hcp Ag in P6₃/mmc, hexagonal, -0.5% biaxial strain in the (0001) plane
functional: DFT (PBEsol)
lowest optical phonon at the zone centre (negative if imaginary): 71.67 cm⁻¹
resistivity from phonons at 300 K (in the basal plane): 1.979 μΩ cm
resistivity from phonons at 300 K (along c): 1.880 μΩ cm
electron-phonon coupling constant λ: 0.143
electrons' mean free path at 300 K: 44.93 nm
experiment: unstrained Ag (Fm-3m): resistivity = 1.6 μΩ cm (300 K), electron–phonon coupling constant = 0.1 (empirical, from tunnelling, Tc and specific heat); unstrained Ag (cubic, Fm-3m): resistivity = 1.59 μΩ cm (293 K)

AlAs, +4.5% uniaxial strain along [001], other dimensions held
functional: DFT (PBEsol)
lowest optical phonon at the zone centre (negative if imaginary): 334.8 cm⁻¹

CaCN₂ in R3̄m, rhombohedral
functional: WC
lowest optical phonon at the zone centre (negative if imaginary): 254.7 cm⁻¹

Ag₃HBr₂ in P3̄m1, trigonal
functional: DFT (PBE)
lowest optical phonon at the zone centre (negative if imaginary): -611.9 cm⁻¹

Hg4SeTe3 in P-4m2
functional: DFT (PBEsol)
lowest optical phonon at the zone centre (negative if imaginary): 15.56 cm⁻¹

Sb₂Al₂P₃As in P3m1, trigonal
functional: DFT-LDA
lowest optical phonon at the zone centre (negative if imaginary): -43.23 cm⁻¹

Al2AsSb in P-4m2
functional: PET-OMat-S (machine-learned potential)
lowest optical phonon at the zone centre (negative if imaginary): 77.26 cm⁻¹

L12 LaPd3 in Pm-3m
functional: r2SCAN meta-GGA
lowest optical phonon at the zone centre (negative if imaginary): 94.63 cm⁻¹

InAuPdAg in P3m1, trigonal
functional: r2SCAN meta-GGA
lowest optical phonon at the zone centre (negative if imaginary): 95.20 cm⁻¹

AlIrAgCu in P3m1, trigonal
functional: PET-MAD-S 1.6 (machine-learned potential)
lowest optical phonon at the zone centre (negative if imaginary): 62.00 cm⁻¹

B2 CuZn, -1% biaxial strain in the (111) plane
functional: DFT (PBEsol)
lowest optical phonon at the zone centre (negative if imaginary): 206.4 cm⁻¹
resistivity from phonons at 300 K (in the basal plane): 4.271 μΩ cm
resistivity from phonons at 300 K (along c): 4.324 μΩ cm
electron-phonon coupling constant λ: 0.311
electrons' mean free path at 300 K: 17.17 nm
experiment: unstrained CuZn (β, Pm-3m): resistivity = 4 μΩ cm (298 K, ordered, approximate, read from composition curve); unstrained CuZn (Pm-3m): resistivity = 6 μΩ cm (298 K)

CaC₂ in I4/mmm, tetragonal, at 5 GPa
functional: DFT (PBEsol)
lowest optical phonon at the zone centre (negative if imaginary): 277.0 cm⁻¹

Cs₃Bi in Fm3̄m, cubic
functional: DFT (PBEsol)
lowest optical phonon at the zone centre (negative if imaginary): 33.16 cm⁻¹

CuGaSTe in R3m, rhombohedral, +2% uniaxial strain along [0001]
functional: PBEsol+D3(BJ)
lowest optical phonon at the zone centre (negative if imaginary): 53.01 cm⁻¹

ordered Si₀.₅Ge₀.₂₅Sn₀.₂₅ in Pmm2, orthorhombic
functional: GFN1-xTB (tight binding)
lowest optical phonon at the zone centre (negative if imaginary): 57.09 cm⁻¹

wurtzite ZnS in P63mc, -2% biaxial strain in the (0001) plane
functional: PET-MAD-S 1.6 (machine-learned potential)
lowest optical phonon at the zone centre (negative if imaginary): 69.79 cm⁻¹

HfNbTiN₃ in I4mm, tetragonal
functional: PET-OMat-S (machine-learned potential)
lowest optical phonon at the zone centre (negative if imaginary): 122.3 cm⁻¹

delta-Pd₂Al₃ in P3̄m1, trigonal
functional: DFT (PBEsol)
lowest optical phonon at the zone centre (negative if imaginary): 147.1 cm⁻¹

ZnSiN₂ in P3m1, trigonal, +2.25% biaxial strain in the (0001) plane
functional: DFT (PBEsol)
lowest optical phonon at the zone centre (negative if imaginary): 161.9 cm⁻¹

Ag₂CuIn in P6̄m2, hexagonal
functional: DFT (PBEsol)
lowest optical phonon at the zone centre (negative if imaginary): 50.73 cm⁻¹

AgCuPt in F4̄3m, cubic
functional: PET-OMat-S (machine-learned potential)
lowest optical phonon at the zone centre (negative if imaginary): 130.1 cm⁻¹

RuNbN in P4/nmm, tetragonal
functional: PET-OMat-S (machine-learned potential)
lowest optical phonon at the zone centre (negative if imaginary): -246.9 cm⁻¹

GeSiC2 in P-4m2
functional: DFT-LDA
lowest optical phonon at the zone centre (negative if imaginary): 285.8 cm⁻¹

CdS in P6₃/mmc, hexagonal
functional: DFT (PBEsol)
lowest optical phonon at the zone centre (negative if imaginary): 58.94 cm⁻¹

Bi₂O₂Se in I4/mmm, tetragonal, -1.5% uniaxial strain along [001]
functional: PET-OMat-S (machine-learned potential)
lowest optical phonon at the zone centre (negative if imaginary): 33.93 cm⁻¹

SnZnSSe, 2D sheet
functional: DFT (PBEsol)
lowest optical phonon at the zone centre (negative if imaginary): 71.67 cm⁻¹

Hf2Pd in I4/mmm, -1% biaxial strain in the (001) plane
functional: r2SCAN meta-GGA
lowest optical phonon at the zone centre (negative if imaginary): 112.3 cm⁻¹

tetragonal PbTiO₃ in P4mm, tetragonal
functional: DFT (PBEsol)
lowest optical phonon at the zone centre (negative if imaginary): 92.66 cm⁻¹
mean lattice thermal conductivity at 300 K: 4.719 W/(m K)
lattice thermal conductivity across the c axis at 300 K: 5.535 W/(m K)
lattice thermal conductivity along the c axis at 300 K: 3.087 W/(m K)
mean lattice thermal conductivity at 300 K with a single isotope of each element: 4.728 W/(m K)
experiment: thermal conductivity = 5.03 W/(m K) (300 K), thermal conductivity = 2 W/(m K) (single crystal)

TiSiC₂ in P3m1, trigonal
functional: DFT (PBEsol)
lowest optical phonon at the zone centre (negative if imaginary): 200.9 cm⁻¹

quartz (SiO₂) in P3₁21, trigonal, -0.5% biaxial strain in the (0001) plane
functional: DFT (PBEsol)
lowest optical phonon at the zone centre (negative if imaginary): 125.8 cm⁻¹
mean lattice thermal conductivity at 300 K: 5.449 W/(m K)
lattice thermal conductivity across the c axis at 300 K: 4.239 W/(m K)
lattice thermal conductivity along the c axis at 300 K: 7.869 W/(m K)
mean lattice thermal conductivity at 300 K with a single isotope of each element: 5.460 W/(m K)
experiment: unstrained SiO2 (quartz, P3121): thermal conductivity = 8.8 W/(m K) (283 K, soil constituent), thermal conductivity = 6.23 W/(m K) (single crystal, in the basal plane, 300 K); unstrained SiO2 (α-quartz, P3121): thermal conductivity = 10.7 W/(m K) (single crystal, along c, 323 K)

Mo₃Ti in Pm3̄n, cubic
functional: r2SCAN meta-GGA
lowest optical phonon at the zone centre (negative if imaginary): 124.1 cm⁻¹

CdZnSe2 in R3m, on the lattice of MgZnSe2
functional: DFT (PBEsol)
lowest optical phonon at the zone centre (negative if imaginary): 36.15 cm⁻¹